{"formula": "CsCaInCl6", "sg": "P312", "xc": "r2SCAN+rVV10", "occupied Cl 3p band centre relative to the VBM [eV]": -0.81}
{"formula": "Zr2TaRh9", "sg": "P-3m1", "xc": "r2SCAN", "theoretical band gap [eV]": 0.0}
{"formula": "W3Fe3N", "sg": "Fd-3m", "xc": "r2SCAN", "energy cost of the most favourable interchange of two atoms of different species [eV]": 1.02}
{"formula": "chalcopyrite SnMgAs₂", "case": "holes in the valence band", "xc": "r2SCAN with spin–orbit coupling", "remark": "The undoped crystal's own electrons and holes change the coefficient by 10 μV/K or more up to 10¹⁸ per cm³ at 900 K, and the second set's often at heavier doping and lower temperature too. Those values hang on the gap, and on giving electrons and holes the same relaxation time. r2SCAN usually makes a gap too narrow. HSE06 gives these bands a gap of 1.25 eV", "maximum power factor divided by relaxation time at room temperature [×10¹⁰ W/(m K² s)]": 8.6, "maximum power factor divided by relaxation time at 600 K [×10¹⁰ W/(m K² s)]": 30, "maximum power factor divided by relaxation time at 900 K [×10¹⁰ W/(m K² s)]": 54}
{"formula": "CoFe₆Ge", "sg": "#166", "xc": "r2SCAN", "relative change in magnetic moment per unit volumetric strain, (dM/M)/(dV/V)": 0.61, "inverse volume compressibility [GPa]": 170}
{"formula": "Sr2RuGa", "sg": "R3m", "xc": "r2SCAN+rVV10", "area-normalized exfoliation energy [meV/Å²]": 41.1, "per-atom exfoliation energy [meV per atom]": 162, "N(E_F) of the monolayer [per eV per atom]": 0.55, "monolayer work function [eV]": 2.81, "net magnetic moment of the monolayer [μB per formula unit]": 0.43}
{"formula": "KH₃Cu₂P₂O₈F₂", "sg": "#12", "xc": "LDA", "maximum local spin moment [μ_B]": 0.000}
{"formula": "AlPd₅Mg₂", "sg": "#55", "xc": "vdW-DF2", "density of states within about 0.4 eV of the Fermi energy [states/eV per atom]": 0.233}
{"formula": "AgAu₂RhMg₄", "sg": "#166", "case": "Sn substituting for Mg (SnMg) (next to 3 Ag, 4 Au, 6 Mg and 1 Rh), 1 of 16 replaced", "xc": "PET-OMAD-S (machine-learned potential)", "substitution energy [eV]": 0.5}
{"formula": "Ba3Sr2Co2N4", "sg": "P21/c", "case": "temperature: 300", "xc": "r2SCAN", "four-phonon (4ph) share of scattering among the phonons responsible for heat transport at room temperature from the Peierls–Boltzmann equation in r2SCAN [%]": 24.0, "phonon MFP at 50% of cumulative κ_L at room temperature from the Boltzmann transport equation with r2SCAN [nm]": 19.6}
{"formula": "Cs3AcU2Te6", "sg": "C2/m", "xc": "r2SCAN+rVV10 shifted to the HSE06 gap", "n (E ∥ a, λ = 589 nm)": 2.21, "refractive index n along [010] at λ = 589 nm": 2.22, "refractive index at 589 nm normal to the ab plane": 2.32}
{"formula": "C₈H₆N₂O₂S₄", "sg": "#2", "case": "at p = 1.5 GPa", "xc": "optB86b-vdW", "theoretical lowest direct bandgap [eV]": 1.089}
{"formula": "InCdSbTe", "sg": "#160", "case": "N substituting for Te (NTe), in the growth environment that most promotes this defect", "xc": "r2SCAN+rVV10 with HSE06 band edges", "formation energy ΔE_f with the Fermi level at the center of the bandgap [eV]": 2.42}
{"formula": "Cr3Si-type PtMo₃", "xc": "PET-OMAD-S (machine-learned potential)", "longitudinal acoustic velocity (polycrystalline average) [km s⁻¹]": 5.503, "transverse wave speed c_T in a polycrystalline solid [km s⁻¹]": 2.725, "Debye temperature from elastic wave velocities [K]": 367.6}
{"formula": "CoHfSrAs₂", "sg": "#119", "xc": "r2SCAN+rVV10", "average volume per atom [Å³/atom]": 21}
{"formula": "Ga₄Mg", "sg": "#87", "xc": "r2SCAN", "theoretical band gap [eV]": 0.0}
{"formula": "Cu₂CoSc₅", "sg": "#55", "xc": "r2SCAN", "mean Bader charge on scandium atoms [e]": 1.32, "mean Bader charge on cobalt atoms [e]": -2.62, "mean Bader charge on copper atoms [e]": -1.98}
{"formula": "B1 sodium bromide", "case": "(110) face, a half-occupied layer of NaBr termination above NaBr, from the bulk band edges", "xc": "HSE06", "conduction band minimum below the vacuum level [eV]": 1.6, "experimental value": "NaBr (Fm-3m): surface electron affinity 0.4 eV (experimental parameter quoted from the review by Poole et al.)"}
{"formula": "CaBaC₄N₄S₄", "sg": "#5", "xc": "PBEsol", "average volume per atom [Å³/atom]": 19}
{"formula": "CoSb₃ (cobalt triantimonide)", "sg": "#204", "xc": "r2SCAN with spin–orbit coupling", "remark": "The undoped crystal's own electrons and holes change the coefficient by 10 μV/K or more up to 10¹⁸ per cm³ at 600 K and up to 10¹⁹ at 900 K, and the second set's often at heavier doping and lower temperature too. Those values hang on the gap, and on giving electrons and holes the same relaxation time. HSE06 gives these bands a gap of 0.65 eV", "S (undoped, 300 K) [μV K⁻¹]": 415, "S (undoped, 600 K) [μV K⁻¹]": 216, "S (undoped, 900 K) [μV K⁻¹]": 122}
{"formula": "Zn₂HfSc₂", "sg": "#63", "xc": "r2SCAN", "resistivity–mean free path product along the worst axis [×10⁻¹⁶ Ω m²]": 40.2}
{"formula": "InCuCa", "sg": "#189", "xc": "r2SCAN", "compression modulus [GPa]": 56}
{"formula": "ZnLiRbSe₂", "sg": "#119", "xc": "HSE06", "theoretical smallest direct band-gap energy E_g,dir [eV]": 2.92, "theoretical band gap including spin-orbit coupling [eV]": 2.78, "theoretical SOC-corrected minimum direct gap [eV]": 2.78}
{"formula": "PmPaSe4", "sg": "C2/m", "xc": "r2SCAN+rVV10", "EFG tensor eigenvalue V_zz for Pa [×10²¹ V/m²]": 21.3, "quadrupole asymmetry parameter for protactinium": 0.28}
{"formula": "HfAgZn", "sg": "P4/nmm", "xc": "r2SCAN", "spectral width of the hyperbolic regime [eV]": 0.00, "avg. Im ε_inter for λ from 800 to 2500 nm": 35}
{"formula": "LiSi₂N₃", "sg": "#9", "xc": "r2SCAN", "rigidity modulus [GPa]": 131, "E [GPa]": 316}
{"formula": "HfMn₂Se₄", "sg": "#164", "xc": "r2SCAN+rVV10", "ΔH_f [eV atom⁻¹]": -1.1}
{"formula": "Al₂CS", "sg": "#164", "xc": "HSE06", "theoretical smallest direct band-gap energy E_g,dir [eV]": 4.04}
{"formula": "PtCo₃Zr₂", "sg": "#166", "xc": "r2SCAN", "resistivity–mean free path product along the worst axis [×10⁻¹⁶ Ω m²]": 16.3, "spin polarization of the current [%]": 14}
{"formula": "α-SnS", "sg": "Pnma", "xc": "r2SCAN+rVV10", "percent a-axis strain at 1% volumetric strain": 0.36, "per cent change in b-axis length for a unit-cell volume change of 1 per cent": 0.04, "Δc/c (%) per 1% ΔV/V": 0.59}
{"formula": "Cu₂GeS₃ (copper germanium sulfide)", "sg": "#44", "case": "N substituting for S (NS), Wyckoff position 2b at (0, 0.5, 0.26), most favourable chemical potential limit for the defect", "xc": "r2SCAN with HSE06 band edges", "E_f(q = 0, E_F = E_VBM) [eV]": 2.48, "E_f(q = -1, E_F = E_VBM) [eV]": 2.52}
{"formula": "FeMnTa", "sg": "#74", "xc": "r2SCAN", "smallest iron–iron separation d_min [Å]": 2.40, "first-neighbor distance r(Mn–Fe) [Å]": 2.43, "first-neighbor distance r(Ta–Mn) [Å]": 2.83}